DFT results

| Formula | Symmetry | Case | Functional | Remark | Result | measured |
|---|---|---|---|---|---|---|
| ZrSe2 | R-3m | - | HSE06 + spin-orbit coupling | - | ratio of a-axis electrical conductivity to relaxation time at 600 K without doping 0.010 ×10¹⁸ per Ω m s; ratio of a-axis electrical conductivity to relaxation time at 900 K without doping 0.19 ×10¹⁸ per Ω m s; undoped electrical conductivity over relaxation time along the c axis at 600 K 0.0033 ×10¹⁸ per Ω m s; undoped electrical conductivity over relaxation time along the c axis at 900 K 0.071 ×10¹⁸ per Ω m s | - |
| Ir2Ti2Sc | Cmcm | - | r2SCAN | - | average volume per atom 16.0 Å3/atom | - |
| W3Nb2Ta3 | Immm | - | r2SCAN | - | C11 330 GPa; C12 199 GPa; C13 193 GPa; C22 311 GPa; C23 166 GPa; C33 332 GPa | - |
| Na3SbS3 | P213 | - | r2SCAN | without LO-TO splitting | highest optical phonon frequency at Γ 349 cm-1 | highest zone-centre phonon = 334 cm⁻¹ (powder, FT-Raman) |
| InMo3S3 | P63/m | neutral indium self-interstitial (In_i), 28-atom cell | r2SCAN | doubtful | net μ_spin per cell 0.300 μB; largest atomic spin magnetic moment 0.051 μB | - |
| ordered Mg0.5Zn0.5S | P-4m2 | manganese-for-magnesium substitution (MnMg) | r2SCAN with HSE06 band edges | - | 0–0 transition energy for electron capture starting from charge state +1 3.26 eV; lattice relaxation energy for electron capture by the +1 charge state 0.40 eV; ⟨ħω⟩ (e⁻ capture, initial q = +1) 35 meV; luminescence peak if a centre of charge +1 captures an electron radiatively 2.85 eV | - |
| Zr4PN2 | Cmcm | - | r2SCAN | - | Zr 4d partial density of states at the Fermi level per eV per Zr atom 0.59; P 3p partial density of states at the Fermi level per eV per P atom 0.078; N 2p partial density of states at the Fermi level per eV per N atom 0.083 | - |
| InAlTeO6 | P-31c | - | r2SCAN | - | ∂Eg/∂p 52.4 meV/GPa; calculated dE_g/d ln V -9.21 eV; calculated derivative of the smallest direct gap with respect to ln V -9.59 eV; bulk modulus −V(∂P/∂V) 176 GPa | - |
| NiO2 | P63mc | ultrathin sheet, 4 layers | r2SCAN+rVV10 | - | cleavage energy Ecl 0.41 J m-2 | - |
| LiCaNi2Ge2 | Pmn21 | - | r2SCAN | - | G-modulus 40 GPa; tensile modulus 104 GPa | - |
| Ir4MnCa2Si3 | P-4m2 | - | r2SCAN | - | G-modulus 64.1 GPa; tensile modulus 169 GPa; Poisson ratio 0.32; density 9.69 g/cm³; bulk modulus −V(∂P/∂V) 159 GPa; elastic anisotropy index Aᵁ 0.14 | - |
| In2Cu2SiS6 | Cc | - | r2SCAN | - | C46 -2.6 GPa | - |
| AuAsO4 | C2/c | - | r2SCAN | - | G-modulus 15.7 GPa; tensile modulus 39.7 GPa; Poisson ratio 0.27; density 6.06 g/cm³; bulk modulus −V(∂P/∂V) 20.8 GPa; elastic anisotropy index Aᵁ 8.1 | - |
| Pt4Se7Te | P3m1 | - | r2SCAN+D3(BJ) | - | lattice parameter a 3.774 Å; c lattice constant 20.75 Å | - |
| WAlO4 | C2/m | - | HSE06 | - | lowest optical phonon frequency at Γ (imaginary shown as negative) 160.2 cm-1 | - |
| InPt2Hf2Sb | I-42d | holes | r2SCAN + spin-orbit coupling | The undoped crystal's own electrons and holes change the coefficient by 10 μV/K or more up to 10¹⁸ per cm³ at 900 K, and the second set's often at heavier doping and lower temperature too. Those values hang on the gap, and on giving electrons and holes the same relaxation time. HSE06 gives these bands a gap of 1.10 eV | peak relaxation-time-normalized power factor at 300 K 8.3 ×10¹⁰ W/(m K² s); peak relaxation-time-normalized power factor at 600 K 21 ×10¹⁰ W/(m K² s); peak relaxation-time-normalized power factor at 900 K 32 ×10¹⁰ W/(m K² s) | - |